When InGeTe$_{3}$ (P-31m) is calculated with r2SCAN+rVV10, the lattice thermal conductivity along a at 300 K by the Boltzmann equation in r2SCAN is 2.24 W/(m K), the lattice thermal conductivity along b at 300 K by the Boltzmann equation in r2SCAN is 2.24 W/(m K), the lattice thermal conductivity along c at 300 K by the Boltzmann equation in r2SCAN is 0.76 W/(m K), the free path beyond which half of the heat is carried at 300 K by the Boltzmann equation in r2SCAN is 35.5 nm, the mean lattice thermal conductivity with one isotope of each element at 300 K by the Boltzmann equation in r2SCAN is 1.76 W/(m K) and the share of the heat-carrying phonons' scattering that is by four-phonon collisions at 300 K by the Boltzmann equation in r2SCAN is 7.5 %. In the lab, InGeTe3 (R-3) shows a thermal conductivity of 0.78 W/(m K) (polycrystal, 295 K, laser flash with Dulong-Petit heat capacity).

When SrLaCuS$_{3}$ (Pnma) is calculated with r2SCAN, the lattice thermal conductivity along a at 300 K by the Boltzmann equation in r2SCAN is 2.15 W/(m K), the lattice thermal conductivity along b at 300 K by the Boltzmann equation in r2SCAN is 2.78 W/(m K), the lattice thermal conductivity along c at 300 K by the Boltzmann equation in r2SCAN is 2.01 W/(m K), the free path beyond which half of the heat is carried at 300 K by the Boltzmann equation in r2SCAN is 25.8 nm, the mean lattice thermal conductivity with one isotope of each element at 300 K by the Boltzmann equation in r2SCAN is 2.32 W/(m K) and the share of the heat-carrying phonons' scattering that is by four-phonon collisions at 300 K by the Boltzmann equation in r2SCAN is 6.4 %.

We ran r2SCAN on NaTaO2 (P21/m) and found that its lattice thermal conductivity along a at 300 K by the Boltzmann equation in r2SCAN is 18.33 W/(m K), its lattice thermal conductivity along b at 300 K by the Boltzmann equation in r2SCAN is 27.97 W/(m K), its lattice thermal conductivity along c at 300 K by the Boltzmann equation in r2SCAN is 6.46 W/(m K), its free path beyond which half of the heat is carried at 300 K by the Boltzmann equation in r2SCAN is 44.8 nm, its mean lattice thermal conductivity with one isotope of each element at 300 K by the Boltzmann equation in r2SCAN is 17.33 W/(m K) and its share of the heat-carrying phonons' scattering that is by four-phonon collisions at 300 K by the Boltzmann equation in r2SCAN is 4.0 %.

When Ba$_{5}$In$_{4}$Te$_{4}$S$_{7}$ (Imm2) is calculated with r2SCAN, the lattice thermal conductivity along a at 300 K by the Boltzmann equation in r2SCAN is 1.92 W/(m K), the lattice thermal conductivity along b at 300 K by the Boltzmann equation in r2SCAN is 0.66 W/(m K), the lattice thermal conductivity along c at 300 K by the Boltzmann equation in r2SCAN is 0.88 W/(m K), the free path beyond which half of the heat is carried at 300 K by the Boltzmann equation in r2SCAN is 14.8 nm, the mean lattice thermal conductivity with one isotope of each element at 300 K by the Boltzmann equation in r2SCAN is 1.16 W/(m K) and the share of the heat-carrying phonons' scattering that is by four-phonon collisions at 300 K by the Boltzmann equation in r2SCAN is 13.5 %.

When dolomite (calcium magnesium carbonate) is calculated with r2SCAN, the lattice thermal conductivity along a at 300 K by the Boltzmann equation in r2SCAN is 7.63 W/(m K), the lattice thermal conductivity along b at 300 K by the Boltzmann equation in r2SCAN is 7.63 W/(m K), the lattice thermal conductivity along c at 300 K by the Boltzmann equation in r2SCAN is 6.25 W/(m K), the free path beyond which half of the heat is carried at 300 K by the Boltzmann equation in r2SCAN is 18.0 nm, the mean lattice thermal conductivity with one isotope of each element at 300 K by the Boltzmann equation in r2SCAN is 7.22 W/(m K) and the share of the heat-carrying phonons' scattering that is by four-phonon collisions at 300 K by the Boltzmann equation in r2SCAN is 14.3 %. In the lab, it shows a thermal conductivity of 4.7 W/(m K) (dolomite, single crystal, in the basal plane, 298 K) and a thermal conductivity of 4.3 W/(m K) (dolomite, single crystal, along c, 298 K).

We ran r2SCAN+rVV10 on GaGeAs (P3m1) and found that its lattice thermal conductivity along a at 300 K by the Boltzmann equation in r2SCAN is 40.68 W/(m K), its lattice thermal conductivity along b at 300 K by the Boltzmann equation in r2SCAN is 40.68 W/(m K), its lattice thermal conductivity along c at 300 K by the Boltzmann equation in r2SCAN is 33.28 W/(m K), its free path beyond which half of the heat is carried at 300 K by the Boltzmann equation in r2SCAN is 208.1 nm, its mean lattice thermal conductivity with one isotope of each element at 300 K by the Boltzmann equation in r2SCAN is 40.06 W/(m K) and its share of the heat-carrying phonons' scattering that is by four-phonon collisions at 300 K by the Boltzmann equation in r2SCAN is 9.1 %.

When Cu$_{2}$MgSiTeSe$_{3}$ (Cm) is calculated with r2SCAN, the lattice thermal conductivity along a at 300 K by the Boltzmann equation in r2SCAN is 4.24 W/(m K), the lattice thermal conductivity along b at 300 K by the Boltzmann equation in r2SCAN is 4.77 W/(m K), the lattice thermal conductivity along c at 300 K by the Boltzmann equation in r2SCAN is 4.11 W/(m K), the free path beyond which half of the heat is carried at 300 K by the Boltzmann equation in r2SCAN is 143.3 nm, the mean lattice thermal conductivity with one isotope of each element at 300 K by the Boltzmann equation in r2SCAN is 4.44 W/(m K) and the share of the heat-carrying phonons' scattering that is by four-phonon collisions at 300 K by the Boltzmann equation in r2SCAN is 14.0 %.

We ran r2SCAN on wurtzite CdS (P63mc) and found that its lattice thermal conductivity along a at 300 K by the Boltzmann equation in r2SCAN is 12.95 W/(m K), its lattice thermal conductivity along b at 300 K by the Boltzmann equation in r2SCAN is 12.95 W/(m K), its lattice thermal conductivity along c at 300 K by the Boltzmann equation in r2SCAN is 14.09 W/(m K), its free path beyond which half of the heat is carried at 300 K by the Boltzmann equation in r2SCAN is 130.1 nm, its mean lattice thermal conductivity with one isotope of each element at 300 K by the Boltzmann equation in r2SCAN is 13.93 W/(m K) and its share of the heat-carrying phonons' scattering that is by four-phonon collisions at 300 K by the Boltzmann equation in r2SCAN is 34.3 %. Experiment gives it a thermal conductivity of 14 W/(m K) (greenockite, in the basal plane) and a thermal conductivity of 20 W/(m K) (along c, 300 K).

We ran r2SCAN on barium zincate (BaZnO$_{2}$) (P3$_{1}$21) and found that its lattice thermal conductivity along a at 300 K by the Boltzmann equation in r2SCAN is 2.72 W/(m K), its lattice thermal conductivity along b at 300 K by the Boltzmann equation in r2SCAN is 2.72 W/(m K), its lattice thermal conductivity along c at 300 K by the Boltzmann equation in r2SCAN is 3.15 W/(m K), its free path beyond which half of the heat is carried at 300 K by the Boltzmann equation in r2SCAN is 41.9 nm, its mean lattice thermal conductivity with one isotope of each element at 300 K by the Boltzmann equation in r2SCAN is 2.88 W/(m K) and its share of the heat-carrying phonons' scattering that is by four-phonon collisions at 300 K by the Boltzmann equation in r2SCAN is 10.2 %.

We ran r2SCAN on β-lanthanum scandium borate (R32) and found that its lattice thermal conductivity along a at 300 K by the Boltzmann equation in r2SCAN is 2.88 W/(m K), its lattice thermal conductivity along b at 300 K by the Boltzmann equation in r2SCAN is 2.88 W/(m K), its lattice thermal conductivity along c at 300 K by the Boltzmann equation in r2SCAN is 2.88 W/(m K), its free path beyond which half of the heat is carried at 300 K by the Boltzmann equation in r2SCAN is 5.5 nm, its mean lattice thermal conductivity with one isotope of each element at 300 K by the Boltzmann equation in r2SCAN is 2.92 W/(m K) and its share of the heat-carrying phonons' scattering that is by four-phonon collisions at 300 K by the Boltzmann equation in r2SCAN is 28.0 %. When LaSc3(BO3)4 (monoclinic, C2/c) is measured, the thermal conductivity is 3.2 W/(m K) (single crystal, 300 K, undoped). When LaSc3(BO3)4 (phase not stated) is measured, the thermal conductivity is 3.52 W/(m K) (undoped host).

When Cu$_{2}$ZnGeSe$_{2}$S$_{2}$ (Pmn2$_{1}$) is calculated with r2SCAN, the lattice thermal conductivity along a at 300 K by the Boltzmann equation in r2SCAN is 6.38 W/(m K), the lattice thermal conductivity along b at 300 K by the Boltzmann equation in r2SCAN is 4.71 W/(m K), the lattice thermal conductivity along c at 300 K by the Boltzmann equation in r2SCAN is 6.61 W/(m K), the free path beyond which half of the heat is carried at 300 K by the Boltzmann equation in r2SCAN is 188.9 nm, the mean lattice thermal conductivity with one isotope of each element at 300 K by the Boltzmann equation in r2SCAN is 5.95 W/(m K) and the share of the heat-carrying phonons' scattering that is by four-phonon collisions at 300 K by the Boltzmann equation in r2SCAN is 11.0 %.

When SrSc$_{2}$Se$_{4}$ (P2/m) is calculated with r2SCAN+rVV10, the lattice thermal conductivity along a at 300 K by the Boltzmann equation in r2SCAN is 4.43 W/(m K), the lattice thermal conductivity along b at 300 K by the Boltzmann equation in r2SCAN is 5.64 W/(m K), the lattice thermal conductivity along c at 300 K by the Boltzmann equation in r2SCAN is 3.12 W/(m K), the free path beyond which half of the heat is carried at 300 K by the Boltzmann equation in r2SCAN is 20.9 nm, the mean lattice thermal conductivity with one isotope of each element at 300 K by the Boltzmann equation in r2SCAN is 4.37 W/(m K) and the share of the heat-carrying phonons' scattering that is by four-phonon collisions at 300 K by the Boltzmann equation in r2SCAN is 4.9 %.